Calculated properties

We ran r2SCAN, quasi-harmonic to first order, at constant pressure, with the electrons' part, if any on cubic GaMn$_4$Se$_8$ (space group F$\bar{4}$3m) and found that its r2SCAN isobaric heat capacity at 300 K is 316 J/(mol K). When orthorhombic Mn$_3$YBa$_2$O$_7$ (space group Pmmm) is calculated with r2SCAN, quasi-harmonic to first order, at constant pressure, with the electrons' part, if any, the r2SCAN isobaric heat capacity at 300 K is 283 J/(mol K). We ran r2SCAN, quasi-harmonic to first order, at constant pressure, with the electrons' part, if any on monoclinic rhenium dinitride (ReN2) (space group P2$_1$/c) and found that its r2SCAN isobaric heat capacity at 300 K is 45.9 J/(mol K). We ran r2SCAN+rVV10, quasi-harmonic to first order, at constant pressure, with the electrons' part, if any on chalcopyrite copper aluminium diselenide (CuAlSe2) and found that its r2SCAN isobaric heat capacity at 300 K is 92.4 J/(mol K). When cubic Au$_3$Sc$_3$Sb$_4$ (space group I$\bar{4}$3d) is calculated with r2SCAN, quasi-harmonic to first order, at constant pressure, with the electrons' part, if any, the r2SCAN isobaric heat capacity at 300 K is 249 J/(mol K). When Ti2GeSi3 (space group Pmma) is calculated with r2SCAN, quasi-harmonic to first order, at constant pressure, with the electrons' part, if any, the r2SCAN isobaric heat capacity at 300 K is 132.6 J/(mol K). We ran r2SCAN, quasi-harmonic to first order, at constant pressure, with the electrons' part, if any on hexagonal Be$_{19}$B$_2$C$_9$ (space group P6$_3$mc) and found that its r2SCAN isobaric heat capacity at 300 K is 396 J/(mol K). When Si (Fd-3m) is measured, the heat capacity is 20 J/(mol K) (300 K). When hexagonal diamond Si (space group P63/mmc) is calculated with r2SCAN, quasi-harmonic to first order, at constant pressure, with the electrons' part, if any, the r2SCAN isobaric heat capacity at 300 K is 19.8 J/(mol K). When rhombohedral Ni$_6$ScGe$_4$ (space group R$\bar{3}$m) is calculated with r2SCAN, quasi-harmonic to first order, at constant pressure, with the electrons' part, if any, the r2SCAN isobaric heat capacity at 300 K is 273 J/(mol K). When cubic Ir$_3$Ge$_7$ (space group Im$\bar{3}$m) is calculated with r2SCAN, quasi-harmonic to first order, at constant pressure, with the electrons' part, if any, the r2SCAN isobaric heat capacity at 300 K is 240 J/(mol K). Experimentally, MgTi2O5 (Cmcm) has a heat capacity of 147 J/(mol K) (298.15 K). When karrooite (magnesium dititanate) (MgTi2O5) (space group Cmcm) is calculated with r2SCAN, quasi-harmonic to first order, at constant pressure, with the electrons' part, if any, the r2SCAN isobaric heat capacity at 300 K is 148.0 J/(mol K). Measurements on PbSe (Fm-3m) find a heat capacity of 50.6 J/(mol K) (single crystal, 298.15 K, evaluated from fit to measured data). We ran r2SCAN+rVV10, quasi-harmonic to first order, at constant pressure, with the electrons' part, if any on B1 lead(II) selenide (PbSe) and found that its r2SCAN isobaric heat capacity at 300 K is 51.2 J/(mol K). We ran r2SCAN, quasi-harmonic to first order, at constant pressure, with the electrons' part, if any on tetragonal Al$_2$NiMn (space group P4/mmm) and found that its r2SCAN isobaric heat capacity at 300 K is 92.0 J/(mol K). When tetragonal PdZnO$_2$ (space group P4$_2$/mmc) is calculated with r2SCAN, quasi-harmonic to first order, at constant pressure, with the electrons' part, if any, the r2SCAN isobaric heat capacity at 300 K is 78.8 J/(mol K). We ran r2SCAN, quasi-harmonic to first order, at constant pressure, with the electrons' part, if any on tetragonal SnInCuSe$_4$ (space group I$\bar{4}$) and found that its r2SCAN isobaric heat capacity at 300 K is 168.7 J/(mol K). When tetragonal CoNdSi$_3$ (space group I4mm) is calculated with r2SCAN, quasi-harmonic to first order, at constant pressure, with the electrons' part, if any, the r2SCAN isobaric heat capacity at 300 K is 114.0 J/(mol K). When monoclinic barium dititanate (BaTi2O5) (space group C2) is calculated with r2SCAN, quasi-harmonic to first order, at constant pressure, with the electrons' part, if any, the r2SCAN isobaric heat capacity at 300 K is 158.4 J/(mol K). We ran r2SCAN, quasi-harmonic to first order, at constant pressure, with the electrons' part, if any on rhombohedral MoCa$_3$O$_6$ (space group R$\bar{3}$) and found that its r2SCAN isobaric heat capacity at 300 K is 198 J/(mol K). We ran r2SCAN+rVV10, quasi-harmonic to first order, at constant pressure, with the electrons' part, if any on rhombohedral PbCs$_4$Cl$_6$ (space group R$\bar{3}$c) and found that its r2SCAN isobaric heat capacity at 300 K is 282 J/(mol K). We ran r2SCAN, quasi-harmonic to first order, at constant pressure, with the electrons' part, if any on tetragonal Zr$_2$Hf$_3$Si$_4$ (space group P4$_1$2$_1$2) and found that its r2SCAN isobaric heat capacity at 300 K is 207.0 J/(mol K). When Sc2Ti2N3 (space group C2/m) is calculated with r2SCAN, quasi-harmonic to first order, at constant pressure, with the electrons' part, if any, the r2SCAN isobaric heat capacity at 300 K is 135.8 J/(mol K). We ran r2SCAN, quasi-harmonic to first order, at constant pressure, with the electrons' part, if any on cubic Cu$_3$Dy$_3$Sb$_4$ (space group I$\bar{4}$3d) and found that its r2SCAN isobaric heat capacity at 300 K is 247 J/(mol K). We ran r2SCAN, quasi-harmonic to first order, at constant pressure, with the electrons' part, if any on MgCo2O4 (space group Fd-3m) and found that its r2SCAN isobaric heat capacity at 300 K is 119.7 J/(mol K). When zircon-type praseodymium orthovanadate (PrVO4) is calculated with r2SCAN, quasi-harmonic to first order, at constant pressure, with the electrons' part, if any, the r2SCAN isobaric heat capacity at 300 K is 112.2 J/(mol K). When perovskite gadolinium orthogallate (GdGaO3) is calculated with r2SCAN, quasi-harmonic to first order, at constant pressure, with the electrons' part, if any, the r2SCAN isobaric heat capacity at 300 K is 100.5 J/(mol K). When full-Heusler SnZrCo$_2$ is calculated with r2SCAN, quasi-harmonic to first order, at constant pressure, with the electrons' part, if any, the r2SCAN isobaric heat capacity at 300 K is 96.0 J/(mol K). We ran r2SCAN, quasi-harmonic to first order, at constant pressure, with the electrons' part, if any on rhombohedral Ga$_2$BeO$_4$ (space group R$\bar{3}$) and found that its r2SCAN isobaric heat capacity at 300 K is 117.6 J/(mol K). When PbMg7Sc16O32 (space group P-43m) is calculated with r2SCAN, quasi-harmonic to first order, at constant pressure, with the electrons' part, if any, the r2SCAN isobaric heat capacity at 300 K is 1081 J/(mol K). In experiments on HfO2 (phase not stated), the heat capacity is 60.3 J/(mol K) (298 K). When orthorhombic hafnia (HfO2) (space group Pbcn) is calculated with r2SCAN, quasi-harmonic to first order, at constant pressure, with the electrons' part, if any, the r2SCAN isobaric heat capacity at 300 K is 57.6 J/(mol K). We ran r2SCAN, quasi-harmonic to first order, at constant pressure, with the electrons' part, if any on orthorhombic CuNiCoGe$_2$ (space group Pmma) and found that its r2SCAN isobaric heat capacity at 300 K is 120.5 J/(mol K). When cubic Hf$_3$MgN$_4$ (space group Pm$\bar{3}$m) is calculated with r2SCAN, quasi-harmonic to first order, at constant pressure, with the electrons' part, if any, the r2SCAN isobaric heat capacity at 300 K is 157.6 J/(mol K). When monoclinic Er$_2$O$_6$S (space group C2/c) is calculated with r2SCAN, quasi-harmonic to first order, at constant pressure, with the electrons' part, if any, the r2SCAN isobaric heat capacity at 300 K is 159.3 J/(mol K).